Simulation summary

Na₂BaSrSb₂ [No. 115], in the Na₂BaSrAs₂ lattice; r²SCAN+D3(BJ); calculated band-gap energy: 1.5 eV
MnPtNi₂ [No. 12]; PBEsol+DMFT; calculated band-gap energy: 0.0 eV
Mg8Au6Al [R-3]; r2SCAN meta-GGA; calculated band-gap energy: 0.0 eV
2H-MoSe₂; DD-RSH-CAM with spin-orbit coupling; calculated band-gap energy: 1.4 eV; vs observed: band gap = 1.1 eV (2H, indirect, bulk)
La3BO3N2 [Pnma]; HSE06 hybrid DFT; calculated band-gap energy: 2.1 eV
GeP [No. 166], freestanding sheet, 2-layer stack; HISS; calculated band-gap energy: 1.4 eV; vs observed: bulk GeP (C2/m): band gap = 0.9 eV
ZrSeS [No. 31]; HSE06 hybrid DFT; calculated band-gap energy: 1.2 eV; vs observed: ZrSeS (P-3m1): band gap = 1.46 eV (single crystal, n-type, approximate)
CdHfO3 [R3c]; r2SCAN meta-GGA; calculated band-gap energy: 3.1 eV
Rb₂Tl₂S₃ [No. 12]; HSE06 hybrid DFT; calculated band-gap energy: 0.9 eV
ZrPtSe₂Te₂ [No. 12]; HSE06 hybrid DFT; calculated band-gap energy: 0.0 eV
Cs₂TiOF₄ [No. 63]; HSE06 hybrid DFT; calculated band-gap energy: 6.5 eV
Tl₃InGa₂I₆ [No. 12]; r²SCAN+rVV10; calculated band-gap energy: 1.7 eV
Mg₄CuAg₃Sb₄ [No. 119]; HSE06 hybrid DFT; calculated band-gap energy: 0.2 eV
CuAu₂Ag₆Sn₃ [No. 12]; HSE06 hybrid DFT; calculated band-gap energy: 0.0 eV
Ca₇VN₆ [No. 60]; HSE06 hybrid DFT; calculated band-gap energy: 0.8 eV
TlCdFeCl₅ [No. 15]; HSE06 hybrid DFT; calculated band-gap energy: 3.6 eV